Cl1 Cr1 In1 O4 [P4/n] by r²SCAN+rVV10 -> volume 16 Å³/atom
osmium disulfide (OsS2) [P42/mnm] by optB88-vdW -> volume 18 Å³/atom; vs expt.: OsS2 (Pa-3): volume 14.79 Å³/atom (diffraction)
graphite (C) [P63/mmc] by optB88-vdW -> volume 9 Å³/atom; vs expt.: volume 8.82 Å³/atom (diffraction)
ordered ZnS0.5Te0.5 [P3m1] by GGA-PBEsol -> volume 23 Å³/atom
vanadium selenide V2Se [P4/nmm] by r²SCAN -> volume 16 Å³/atom
Fe3 S4 Se2 [P21/c] by r²SCAN -> volume 14 Å³/atom
alpha-magnesium metal by MEAM (force field) -> volume 23 Å³/atom; vs expt.: volume 23.79 Å³/atom (diffraction)
rock-salt BaSe [Fm-3m], -1% biaxial strain in the (001) plane by GGA-PBE -> volume 37 Å³/atom; vs expt.: unstrained BaSe (Fm-3m): volume 35.94 Å³/atom (diffraction)
rubidium palladium hydride Rb2PdH4 [P42/mnm] by HSE06 -> volume 21 Å³/atom; vs expt.: volume 20.60 Å³/atom (diffraction)
Ga2 Mg1 N4 Si1 [I-42m] by r²SCAN -> volume 11 Å³/atom
hcp Y [P63/mmc], +1% biaxial strain in the (0001) plane by AM05 -> volume 32 Å³/atom; vs expt.: unstrained Y (P63/mmc): volume 33.79 Å³/atom (diffraction)
F11 P1 Pb3 [P1] by LDA -> volume 13 Å³/atom
As1 B3 N4 [P-43m] by GGA-PBEsol -> volume 8 Å³/atom
α-Zr2N2S, at p = 8 GPa by MS2 -> volume 14 Å³/atom; vs expt.: Zr2N2S (P-3m1) at ambient pressure: volume 14.43 Å³/atom (diffraction)
Cs2AgLuCl6 [Fm-3m] by r²SCAN+rVV10 -> volume 29 Å³/atom
Nb2W2Mo [I4/mmm] by GGA-PBE -> volume 17 Å³/atom